YbNiIr in Imma, No. 74; r2SCAN meta-GGA; net magnetic moment 0.14 μB/atom
MnCr3O6 in P21, No. 4; r²SCAN+U (remark: the magnetic order is undecided); net magnetic moment 0.10 μB/atom
Ba2Cu(AsO4)2 in C2/m, No. 12; r2SCAN meta-GGA; net magnetic moment 0.00 μB/atom
Fe2Ni3 in Fdd2, No. 43; r2SCAN meta-GGA; net magnetic moment 1.64 μB/atom; vs observed: Fe0.4Ni0.6 (alloy, Fm-3m): saturation moment per atom = 1.5 μB (magnetisation)